DFT results

At the DFT (r2SCAN) level, dhcp lanthanum metal (P6<sub>3</sub>/mmc) shows a volumetric mass density of 6.19 g/cc, a formation energy ΔE<sub>cp</sub> relative to the most competing phases of 0 meV/atom, an E<sub>coh</sub> of 3.93 eV per atom and a density of states at the Fermi level of 1.63 per eV per atom. As measured, it has a density of 6.17 g/cm³ (α, 300 K) and a cohesive energy of 4.47 eV per atom (hexagonal). According to r2SCAN+rVV10, Na2YGaCl6 (R3) has an electron effective mass in the ab plane of 2.6 m0 and an electron effective mass m<sub>e</sub>* along the c direction of 3.3 m0. At the DFT (r2SCAN) level, Cu<sub>2</sub>HfZr<sub>3</sub> (P4mm) shows a nearest-neighbour bond length d(Hf–Cu) of 2.79 Å and a nearest-neighbour bond length d(Zr–Cu) of 2.84 Å. According to DFT (r2SCAN), In<sub>2</sub>S (diindium sulfide) (R-3m) has a mean density of states in a window of roughly ±0.2 eV centred on E<sub>F</sub> of 0.307 states/eV per atom. According to DFT (PBEsol), Ga<sub>2</sub>V<sub>2</sub>Y (I4/mmm) has a lowest zone-centre optic mode frequency (negative when imaginary) of 139.6 cm⁻¹. At the DFT (r2SCAN) level, Sc4MgPd3 (P4/mmm) shows an absorptive part of the interband relative permittivity at 3 eV of 7.1 and an absorptive part of the interband relative permittivity at 5 eV of 12. According to BLYP, rutile GeO2 (P42/mnm) has a C<sub>33</sub> of 473 GPa, a C<sub>44</sub> of 120 GPa and a C<sub>66</sub> of 206 GPa. Measurements on it find a C33 of 599.4 GPa (rutile structure, 298 K), a C44 of 161.5 GPa (single crystal, ultrasonics) and a C66 of 258.4 GPa (rutile structure, 298 K). According to r2SCAN+D3(BJ), Cl<sub>6</sub>Mo (P-31m) (at 1.5 GPa) has a lowest zone-centre optic mode frequency (negative when imaginary) of 88.03 cm⁻¹. According to rev-vdW-DF2, HfTaTe<sub>6</sub>Zr (P3m1) has a formation enthalpy of -0.7 eV per atom. According to DFT (r2SCAN), YCr6Ge6 (Amm2) has an average QTAIM charge of Y of 1.64 e, an average QTAIM charge of Cr of 0.50 e and an average QTAIM charge of Ge of -0.78 e. At the DFT (r2SCAN) level, Al<sub>7</sub>As<sub>3</sub>Bi<sub>2</sub>P<sub>2</sub> (R3m) (-0.8% biaxial strain in the (0001) plane) shows a mean density of states in a window of roughly ±0.4 eV centred on E<sub>F</sub> of 0.064 states/eV per atom, an elastic strain energy of 1.467 meV/atom and an average in-plane stress (σ<sub>xx</sub> + σ<sub>yy</sub>)/2 (tensile > 0) of -1.181 GPa. According to DFT (PBEsol), B<sub>3</sub>Ge<sub>2</sub>Ni<sub>8</sub> (Pmmn) has a T<sub>c</sub> assuming an effective Coulomb repulsion μ* of 0.10 of 0.00 K and a T<sub>c</sub> assuming an effective Coulomb repulsion μ* of 0.16 of 0.00 K. According to DFT (r2SCAN), AuNSr<sub>2</sub> (Cmcm) has a 1D u<sub>rms</sub>(Sr) at 298 K of 0.097 Å, a 1D u<sub>rms</sub>(Au) at 298 K of 0.150 Å and a 1D u<sub>rms</sub>(N) at 298 K of 0.102 Å. According to HSE06 with spin–orbit coupling, defect chalcopyrite mercury gallium telluride has an a-axis Seebeck coefficient α<sub>a</sub> (undoped, T = 600 K) of -510 μV K⁻¹, an a-axis Seebeck coefficient α<sub>a</sub> (undoped, T = 900 K) of -398 μV K⁻¹, an intrinsic S<sub>cc</sub>(600 K) of -517 μV K⁻¹ and an intrinsic S<sub>cc</sub>(900 K) of -330 μV K⁻¹. According to r2SCAN+U+rVV10, Br<sub>7</sub>IMn<sub>3</sub> (Cm) has a net magnetic moment μ of 1.2 μB/atom. According to DFT (r2SCAN), MgCoNiAl (F-43m) has a Fermi-level density of states of 0.28 per eV per atom.